formula; symmetry; system; measured; functional; remark; result
DyOs2Si2; I4/mmm; neutral point defect V_Si, Si-rich; -; r2SCAN meta-GGA; -; "unrelaxed formation energy 5.30 eV; change of net moment without 4f moments 0.0 μB"
Ca2LaNbO6; R3; point defect Eu_Ca, site 3a at 0 0 0; -; r2SCAN with HSE06 band edges; -; "transition level above valence band (+2/+1) 0.67 eV; transition level below conduction band (+2/+1) 4.66 eV; transition level above valence band (+1/0) 3.16 eV; transition level below conduction band (+1/0) 2.17 eV"
H4KLiZn; P63; -; -; r2SCAN meta-GGA; -; electron effective mass 1.10 electron masses
tetragonal silver monoxide; -; negative charge carriers (e⁻); -; HSE06 + SOC; -; "Seebeck coefficient at 300 K (doping 1e+18 per cm³) -615 μV/K; Seebeck coefficient at 300 K (doping 1e+19 per cm³) -417 μV/K; Seebeck coefficient at 300 K (doping 1e+20 per cm³) -221 μV/K; Seebeck coefficient at 300 K (doping 1e+21 per cm³) -61 μV/K"
RbTl2Al3F12; R-3m; -; -; r2SCAN meta-GGA; -; "field gradient Vzz (Rb) 2.58 ×10²¹ V/m²; field gradient's asymmetry (Rb) 0.00; quadrupole coupling size (Rb) 8.32 MHz; highest NQR line (Rb) 4.16 MHz; field gradient Vzz (Tl) -14.2 ×10²¹ V/m²; field gradient's asymmetry (Tl) 0.00"
GeSb2SeY4; P2/m; -; -; r2SCAN+rVV10; -; formation energy -1.50 eV per atom
calcite-type scandium borate; -; point defect V_O; -; r2SCAN with HSE06 band edges; -; "zero phonon line (hole capture at charge +1) 3.59 eV; relaxation energy (hole capture at charge +1) 2.26 eV; mean phonon energy (hole capture at charge +1) 78 meV; lower bound on the Huang Rhys factor (hole capture at charge +1) 28.9; classical barrier to nonradiative capture (hole capture at charge +1) 0.19 eV; emission peak if radiative (hole capture at charge +1) 1.33 eV"
ordered Ge0.5Si0.5S2; I-4; (101)-oriented surface, terminated by a half layer of S, with S and Ge beneath, from the bulk band edges; -; HSE06 hybrid DFT; -; surface ionization energy 7.23 eV
Mg2MnO4; P4122; -; -; r2SCAN+U and HSE06; signs depend on the cell's orientation; piezoelectric stress coefficient (e14) -0.03 C/m²
AlAuNbZn; Pmmm; -; -; r2SCAN meta-GGA; -; states at the Fermi level 0.47 per eV per atom
Ba2ZrSnO6; Fm-3m; -; -; r2SCAN meta-GGA; -; formation energy -3.10 eV per atom
Ba2BiNiO6; Fm-3m; -; -; r2SCAN+U; -; density 7.65 g/cm³
demicheleite-(I) (bismuth sulfide iodide); -; -; smallest direct gap = 1.63 eV (room-temperature photoluminescence peak); HSE06 hybrid DFT; -; calculated least direct gap 2.59 eV
B2 CoGa; -; -; -; r2SCAN meta-GGA; -; "density of states within about 0.2 eV of the Fermi level 0.628 states/eV per atom; mean Fermi velocity 2.626 10⁵ m/s; Drude plasma energy (mean over directions) 4.080 eV; resistivity times mean free path, ρλ (mean over directions) 15.70 10⁻¹⁶ Ω m²"
Au2BaO8Sr4; I4/mmm; point defect V_Sr; -; r2SCAN with HSE06 band edges; further charges may be stable; emission width at 300 K (electron capture at charge -1) 0.52 eV
AsSbSn; Imm2; -; -; r2SCAN+rVV10; -; formation energy -0.02 eV per atom